Computed values

[BLYP] In2NSb in R3m: electronic density of states near the Fermi level (within about 0.2 eV) = 0.309 states/eV per atom
[r²SCAN] Ti3In in Pmmn, orthorhombic: max. atomic moment = 0.65 μ_B, magnetic polarization J = 0.00 T, magnitude of the spin polarization at the Fermi level = 0.0 %
[r2SCAN+rVV10] cubic tripotassium bismuthide in Fm-3m, cubic: volumetric mass density = 3.49 g cm⁻³, E_coh per atom = 1.83 eV atom⁻¹ [measured: K3Bi (hexagonal, P63/mmc): density 2.98 g/cm³ (calculated (X-ray) density)]
[r2SCAN+D4] SbCl3F6 in P21/c, monoclinic: E_f = -1.64 eV atom⁻¹
[r²SCAN] K2LiRhF6 in Fm-3m, cubic: E_f = -2.68 eV atom⁻¹
[PBE+D3(BJ)] CuI in P4/nmm, sheet, 2 layers: CBM effective mass = 0.27 m₀
[r2SCAN+rVV10] ordered PbTe0.5Se0.5 in R-3m, rhombohedral: total magnetic moment per atom = 0.00 μ_B/atom
[EAM (force field)] dhcp palladium: average volume per atom = 14.8 Å³/atom [measured: Pd (Fm-3m): volume 14.75 Å³/atom (diffraction)]
[PBE0@PBE] PbCdSe2 in R-3m, rhombohedral: calculated lowest direct bandgap = 1.655 eV
[GGA-PBE] Cs2TiO3 in Cmcm: average volume per atom = 24.2 Å³/atom
[r²SCAN] Fe2RhPt4Cu in P4mm, tetragonal: total magnetic moment per atom = 1.11 μ_B/atom
[GGA-PBEsol] RuCu4Al7 in R-3m, rhombohedral, compare: mixture: GGA-PBEsol atomic volume = 14.29 Å³/atom, formation energy calculated with the PBEsol functional = -0.290 eV atom⁻¹
[r²SCAN] Nb2Se in P4/nmm, tetragonal: ω_log (r2SCAN) = 12.0 meV, London magnetic penetration depth of the defect-free crystal from r2SCAN = 94 nm, ξ_clean (r²SCAN) = 32 nm, Fermi-surface variation of the superconducting energy gap Δ calculated with r2SCAN = 66 %, twice the first moment of the Eliashberg function α²F(ω) in r2SCAN = 237 meV²
[r²SCAN] MgIn2Si2O8 in P21/c: separation ΔE between the top valence band and the next lower band at the hole band edge = 0.06 eV, smallest splitting between the lowest and next conduction bands near the conduction band minimum = 1.60 eV, minimum VB1–VB2 splitting over states near the VBM = 0.00 eV, splitting between the spin-up and spin-down conduction band minima = 0.00 eV, splitting between the spin-up and spin-down valence band maxima = 0.00 eV
[r2SCAN+rVV10] TlCu2PdO4 in I4/mmm: E_f = -0.74 eV atom⁻¹
[HSE] CdZnTe2 in P3m1, under -0.5% of biaxial strain in the (0001) plane: calculated maximum gap around the Fermi energy = 1.447 eV, calculated E_LUMO − E_HOMO = 1.447 eV
[PBEsol with the coupling to phonons] MoCoP2 in P63/mmc, hexagonal: Sommerfeld coefficient = 6.52 mJ/(mol K²)
[r²SCAN] Na6Ru3O10 in C2, monoclinic: max. atomic moment = 1.42 μ_B, magnetic polarization J = 0.00 T, energy by which FM order is favored over the best competing order = -60.7 meV per magnetic atom
[r²SCAN] MnPtAl2 in I4/mmm: total magnetic moment per atom = 0.00 μ_B/atom
[GGA-PBE] AgCuIn3 in P3m1, trigonal: electronic density of states near the Fermi level (within about 0.2 eV) = 0.355 states/eV per atom
[r2SCAN+U] MnFeF6 in P21/c, monoclinic: average volume per atom = 12.9 Å³/atom
[WC] NaN3 in R-3m, started as R-3m: E_f = -0.13 eV atom⁻¹ [measured: formation enthalpy 5.1 kcal/mol]
[r²SCAN] RaAl2Ge2 in P-3m1, (10-11) surface: vacuum work function = 3.05 eV
[GGA-PBEsol] Hf2TiCN2 in P3m1, trigonal: bulk resistivity at room temperature = 17.0 μΩ-cm
[r2SCAN+rVV10] LiBr2 in I4/mmm, tetragonal: total magnetic moment per atom = 0.00 μ_B/atom
[GGA-PBEsol] CaMg2As2 in P-3m1, trigonal, -0.75% isotropic strain within the (0001) plane: frequency of the lowest Γ-point optical mode (negative values denote imaginary frequencies) = 111.9 cm⁻¹, average lattice thermal conductivity at 300 K = 5.969 W m⁻¹ K⁻¹, phonon thermal conductivity κph in the plane normal to c at 300 K = 6.188 W m⁻¹ K⁻¹, c-axis κ_lat at 300 K = 5.530 W m⁻¹ K⁻¹, mean phonon thermal conductivity κph at 300 K, excluding phonon-isotope scattering = 6.034 W m⁻¹ K⁻¹
[GGA-PBEsol] InAl2P2As in P3m1, trigonal: calculated bandgap = 0.67 eV
[r²SCAN] GdMgCu4 in F-43m, cubic: max. atomic moment = 7.12 μ_B, magnetic polarization J = 0.00 T, magnitude of the spin polarization at the Fermi level = 0.0 %, energy by which FM order is favored over the best competing order = -22 meV per magnetic atom
[MACE-MPA-0+D3(BJ) (machine-learned potential)] SnSiO4 in Ima2: frequency of the lowest Γ-point optical mode (negative values denote imaginary frequencies) = -130.2 cm⁻¹
[HSE] BaSmCuS3 in Cmcm, orthorhombic: volumetric mass density = 5.17 g cm⁻³, energy relative to competing phases = -64 meV per atom
[r2SCAN+U] LiMnTaO4 in Imma, orthorhombic: volumetric mass density = 6.28 g cm⁻³, energy relative to competing phases = 80 meV per atom
[MACE-MPA-0+D3(BJ) (machine-learned potential)] BiSbTe3 in C2/m, monoclinic, two-dimensional crystal, number of layers: 1: energy of cleavage = 0.49 J/m²